Measured properties

NiAs2 (Pbca, 24 atoms per cell, diffraction) by measurement -> conventional cell volume 380.6 Å³
NaFeF3 (Pnma, Z = 4, X-ray powder diffraction) by measurement -> conventional cell volume 245.1 Å³
NiAl (CsCl type, Pm-3m, 2 atoms per cell, single crystal, 298 K) by measurement -> conventional cell volume 23.74 Å³
MnFe2O4 (Fd-3m, 56 atoms per cell, diffraction) by measurement -> conventional cell volume 613.8 Å³
KZnF3 (Pm-3m, Z = 1, diffraction) by measurement -> conventional cell volume 66.43 Å³
Sr11Cd6Sb12 (C2/m, 58 atoms per cell, diffraction) by measurement -> conventional cell volume 1861 Å³
Rb5Ti6AgSe27 (P31c, Z = 2, 153 K, diffraction) by measurement -> conventional cell volume 2120 Å³
DyNi4B (P6/mmm, Z = 2, 298 K) by measurement -> conventional cell volume 149.6 Å³
Ce6Mg23P (Fm-3m, Z = 4, 298 K, diffraction) by measurement -> conventional cell volume 3082 Å³
BaNi2(AsO4)2 (R-3, hexagonal axes, Z = 3, 4.2 K) by measurement -> conventional cell volume 495.2 Å³
AgPdF6 (P-1, 16 atoms per cell, diffraction) by measurement -> conventional cell volume 211.1 Å³
CaSe (Fm-3m, Z = 4, powder, X-ray diffraction) by measurement -> conventional cell volume 208.7 Å³
VH2 (fcc, Fm-3m, 12 atoms per cell) by measurement -> conventional cell volume 77.91 Å³
CdAg (Pm-3m, Z = 1, diffraction) by measurement -> conventional cell volume 36.93 Å³
TbIn5Rh (P4/mmm, 7 atoms per cell, 293 K, diffraction) by measurement -> conventional cell volume 157.4 Å³
In2Ni3S2 (R-3m, hexagonal axes, Z = 3, powder XRD) by measurement -> conventional cell volume 337.5 Å³
CuSe3I (R-3m, hexagonal axes, Z = 18, 293 K, diffraction) by measurement -> conventional cell volume 2416 Å³
Cs13Nb2In6As10 (P-1, 31 atoms per cell, 293 K, diffraction) by measurement -> conventional cell volume 1142 Å³
CaFe5As3 (P21/m, Z = 2, 293 K, diffraction) by measurement -> conventional cell volume 266 Å³
NaCdIn2P3O12 (C2/c, Z = 4, diffraction) by measurement -> conventional cell volume 965.4 Å³
RbCuF3 (I4/mcm, Z = 4, cell quoted from ICSD entry 69656) by measurement -> conventional cell volume 287 Å³
CsCaP3O9 (Pnma, Z = 4, 293 K, diffraction) by measurement -> conventional cell volume 950.9 Å³
Al4C3 (R-3m, hexagonal axes, Z = 3, diffraction) by measurement -> conventional cell volume 239.7 Å³
C9H6F2IN (P-1, 38 atoms per cell, 296 K, diffraction) by measurement -> conventional cell volume 475.2 Å³
GdFe6Ga6 (Immm, 26 atoms per cell, polycrystal, powder XRD) by measurement -> conventional cell volume 377.5 Å³
NdFe3B4O12 (R32, hexagonal axes, Z = 3, diffraction) by measurement -> conventional cell volume 604.2 Å³
Si2H6Se (P43212, Z = 8, diffraction) by measurement -> conventional cell volume 1076 Å³
CoSn (CoSn type (B35), P6/mmm, Z = 3) by measurement -> conventional cell volume 102.9 Å³
H13C5SN2ClO2 (P21/m, Z = 2, 100 K, diffraction) by measurement -> conventional cell volume 430.5 Å³
K6NbTlAs4 (Pnma, 48 atoms per cell, 293 K, diffraction) by measurement -> conventional cell volume 1514 Å³
Cu2P2O7 (C2/c, Z = 4, diffraction) by measurement -> conventional cell volume 482.9 Å³
MgAl2O4 (fcc, Fd-3m, Z = 8, 298 K) by measurement -> conventional cell volume 527.5 Å³